Computed values

r2SCAN+rVV10 gives amorphous Si76La24 oxide (remark: a learned potential made the glass) a mean Born charge (La) of 3.86 e, a mean Born charge (O) of -1.81 e and a mean Born charge (Si) of 3.26 e. r2SCAN+rVV10 gives C11H13NO3S [P-1, triclinic] a mean electron mass of 9.50 m_e. DFT-PBEsol predicts that Hf2PdAl3 [R-3m] (on the lattice of Hf2NiAl3) has a resistivity from phonons at 300 K (in the basal plane) of 40.94 μΩ cm, a resistivity from phonons at 300 K (along c) of 23.67 μΩ cm, an electron-phonon coupling constant λ of 0.319 and an electrons' mean free path at 300 K of 5.346 nm. DFT (r2SCAN) predicts that Sn2Ge [Cc] has an energy of formation of 0.03 eV/atom. DFT-PBEsol predicts that intermetallic YPd2Al3 [P6/mmm, hexagonal] has a lowest optical phonon at the zone centre (negative if imaginary) of 112.3 cm⁻¹. DFT (r2SCAN) predicts that the intermetallic Sc5Rh2In4(110) surface [Pbam, orthorhombic] (outermost layer Rh, subsurface Sc) has a work function of 3.75 eV. r2SCAN+SOC predicts that holes in ordered Cd0.8Zn0.2Se [R3m, rhombohedral] (remark: The undoped crystal's own electrons and holes change the coefficient by 10 μV/K or more up to 10¹⁸ per cm³ at 900 K, and the second set's often at heavier doping and lower temperature too. Those values hang on the gap, and on giving electrons and holes the same relaxation time. r2SCAN usually makes a gap too narrow. HSE06 gives these bands a gap of 1.45 eV) has a Seebeck coefficient at 600 K (doping 1e+18 per cm³) of 584 μV/K, a Seebeck coefficient at 600 K (doping 1e+19 per cm³) of 388 μV/K, a Seebeck coefficient at 600 K (doping 1e+20 per cm³) of 211 μV/K and a Seebeck coefficient at 600 K (doping 1e+21 per cm³) of 91 μV/K. r2SCAN+U predicts that rubidium iron chromium oxide (RbFeCr2O8) [Pnma, orthorhombic] has a gap slope with pressure of 2.2 meV/GPa, a computed gap slope with log volume of -0.07 eV, a computed least direct gap slope with log volume of 0.27 eV, a log moment slope with log volume of 0.02 and a hydrostatic bulk modulus of 30.6 GPa. DFT (r2SCAN) gives intermetallic LaHf2Co9 [R-3m, rhombohedral] a field gradient Vzz (La) of 4.41 ×10²¹ V/m², a field gradient's asymmetry (La) of 0.00, a quadrupole coupling size (La) of 22.0 MHz, a highest NQR line (La) of 4.71 MHz, a field gradient Vzz (Hf) of 7.51 ×10²¹ V/m² and a field gradient's asymmetry (Hf) of 0.00. DD-r2SCANH gives the P_Se defect (site 2 of 3) in Ba6SSe5 [C2/m, monoclinic] (substitution level 1/15) a computed gap between filled and empty levels of 2.021 eV, a net spin moment of the cell of 1 μB and a largest spin moment on one atom of 0.719 μB. PBEsol+D3(BJ) gives NaBC [P-6m2] a hole mass (harmonic mean over directions) of 0.359 m_e, a shear modulus (Hill average) of 118.4 GPa, a Young's modulus (Hill average) of 280.1 GPa, an elastic constant C11 of 516.9 GPa and an elastic constant C12 of 78.95 GPa. r2SCAN+D3(BJ) gives a 2D form of scandium aluminum chloride (ScAlCl6) [R3, rhombohedral] (number of layers: 1) a cleavage energy of 0.18 J/m2. r2SCAN+rVV10 with HSE06 band edges gives Pr on Zn's site in MgZnSe2 [Cm] (site 2a at 0.49 0 0.49, in the growth that favours it most) (remark: further charges may be stable) a formation energy with Fermi level at valence band top (charge +1) of -0.08 eV, a formation energy with Fermi level at valence band top (charge -1) of 5.70 eV and a formation energy with Fermi level at valence band top (charge -2) of 9.58 eV. DFT (r2SCAN) gives intermetallic CaLa2YFe [P4/mmm, tetragonal] a nearest neighbours (La–Fe) of 2.72 Å, a nearest neighbours (Y–Fe) of 2.84 Å and a nearest neighbours (Ca–Y) of 3.85 Å. DFT (r2SCAN) predicts that Ca3MgAg3 [C2/m] has a resistivity times mean free path along worst axis of 21.8 ×10⁻¹⁶ Ω m². r2SCAN+rVV10 predicts that C8H7N3O3 [Cc] has a volume of 9.7 Å³/atom. Experimentally, it has a volume of 10.13 Å³/atom (120 K, diffraction). HSE06+SOC predicts that holes in SrRh2(P2O7)2 [P-1, triclinic] has a Seebeck coefficient at 900 K (doping 1e+18 per cm³) of 775 μV/K, a Seebeck coefficient at 900 K (doping 1e+19 per cm³) of 577 μV/K, a Seebeck coefficient at 900 K (doping 1e+20 per cm³) of 378 μV/K and a Seebeck coefficient at 900 K (doping 1e+21 per cm³) of 182 μV/K. DFT (r2SCAN) predicts that Ca3Al3SbSi2O14 [P321, trigonal] has an energy above hull of 3 meV/atom, a cohesive energy of 6.07 eV/atom, a density of 3.66 g/cm³ and a formation energy with spin-orbit coupling of -3.080 eV/atom. DFT (r2SCAN) predicts that Er3Ni13B2 [P6/mmm] has a shear modulus of 85.6 GPa, a Young's modulus of 221 GPa, a Poisson ratio of 0.29, a density of 9.64 g/cm³, a hydrostatic bulk modulus of 175 GPa and a universal anisotropy index of 0.06. DFT (r2SCAN) gives Ca8Au2Sn [C2/m] a field gradient Vzz (Sn) of 9.59 ×10²¹ V/m² and a field gradient's asymmetry (Sn) of 0.68. r2SCAN+rVV10 gives indium tungsten oxide (In4WO5) [P21/c, monoclinic] an energy of formation of -1.55 eV/atom. DFT (r2SCAN) gives intermetallic Hf4NiZn [P4/mcc, tetragonal] a field gradient Vzz (Hf) of -12.3 ×10²¹ V/m², a field gradient's asymmetry (Hf) of 0.65, a quadrupole coupling size (Hf) of 1001 MHz, a highest NQR line (Hf) of 205 MHz, a field gradient Vzz (Ni) of 0.90 ×10²¹ V/m² and a field gradient's asymmetry (Ni) of 0.00. r2SCAN+U predicts that MgMn3O4 [P63mc] has a net moment of 0.00 μB/atom. r2SCAN+U gives K2Mn3V2O8(OH)2 [C2/m, monoclinic] an energy above hull of 0.0 meV/atom and a density of 3.48 g/cm³. PET-OMat-S (machine-learned potential) gives Cu2CdGeS2Te2 [P1, triclinic] an energy of formation of -0.25 eV/atom. r2SCAN+rVV10 predicts that AuSb2 [Cmcm] has a states at Fermi level with spin-orbit coupling of 0.36 per eV per atom. r2SCAN+U predicts that calcium vanadium tungsten oxide (Ca2VWO6) [P21/c, monoclinic] has a hole mass (along b) of 3.4 m_e, a hole mass (at 2° from a) of 6.2 m_e and a hole mass (at 2° from the normal to the ab plane) of 9.6 m_e. GFN1-xTB (tight binding) gives In2Ga2N3As [Pmm2] (+2.4% biaxial strain in the (010) plane) a lowest optical phonon at the zone centre (negative if imaginary) of 24.36 cm⁻¹. r2SCAN+rVV10 predicts that zinc gallium telluride (ZnGa2Te4) [I-42m, tetragonal] (remark: without LO-TO splitting) has a top optical phonon of 231 cm-1. r2SCAN+SOC predicts that electrons as charge carriers in Sr3(BO3)As [P63/mmc, hexagonal] has a highest power factor over relaxation time (600 K) of 35 ×10¹⁰ W/(m K² s) and a highest power factor over relaxation time (900 K) of 50 ×10¹⁰ W/(m K² s). r2SCAN+D3(BJ) predicts that KSnFI2 [P21/m, monoclinic] (-3% isotropic strain within the (001) plane) has a longest distance from I to its first shell of neighbours of 3.151 Å and a strain normal to the (001) plane of 2.954 %. DFT (r2SCAN) gives Mg3Ni8Sn [R3m] an electrons per atom (filled shells, Ni 3d) of 8.9, a band centre from the Fermi level (filled shells, Ni 3d) of -1.88 eV, an electrons per atom (filled shells, Sn 5s) of 1.6, a band centre from the Fermi level (filled shells, Sn 5s) of -8.27 eV, an electrons per atom (filled shells, Sn 5p) of 3.2 and a band centre from the Fermi level (filled shells, Sn 5p) of -4.48 eV.